* GdVO4 in P4/nbm, -1% uniaxial strain along [110]: hybrid DFT (HSE06) volume 12.0 Å³/atom [measured: unstrained GdVO4 (I41/amd): volume = 13.63 Å³/atom (diffraction)]